First-principles data

ZnCo4S5 (R3m) was studied in r2SCAN+rVV10, where its average volume per atom equals 18.1 Å3/atom.
CsCl (F-43m) was studied in DFT (PBEsol), where its shear sound speed (polycrystalline) equals 0.635 km/s and its Debye temperature from elastic constants equals 56.19 K. As measured, CsCl (CsCl type, Pm-3m) has a transverse speed of sound of 1.586 km/s (298 K, Hill average from single-crystal constants, ultrasonic pulse). As measured, CsCl (Pm-3m) has a Debye temperature of 175 K (from measurements near half the Debye temperature).
Within DFT (PBE), NaZnSb (P63mc) is found to have a calculated band gap of 0.58 eV.
Within DFT (PBE), Ag6PdNa (Fm-3m, No. 225) is found to have a D_calc of 9.02 g cm⁻³, a decomposition energy ΔEd (compound minus competing phases) of 30 meV per atom, an atomization energy per atom of 2.53 eV/atom and a DOS at EF of 0.25 per eV per atom.
GdBi2 (P4/nmm) was studied in DFT (r2SCAN), where its D_calc equals 10.28 g cm⁻³, its atomization energy per atom equals 3.45 eV/atom and its DOS at EF equals 0.545 per eV per atom.
Ge7Sb2Se10 (R-3m, No. 166) was studied in r2SCAN+rVV10, an upper bound, where its ferroelectric double-well depth equals 0.0 meV per atom and its polarisation reversal barrier equals 0.0 meV per atom.
h-BN (+1% uniaxial strain parallel to [0001]) was studied in GW (G₀W₀@PBE), where its calculated direct band gap equals 5.207 eV. In experiments on BN (hexagonal (h-BN), P63/mmc), the smallest direct gap is 6.4 eV (film, 300 K, photocurrent spectroscopy).
Within DFT (PBE), Cs4HfS4 (P-421c) is found to have a D_calc of 3.81 g cm⁻³, a decomposition energy ΔEd (compound minus competing phases) of -27 meV per atom and an atomization energy per atom of 3.78 eV/atom.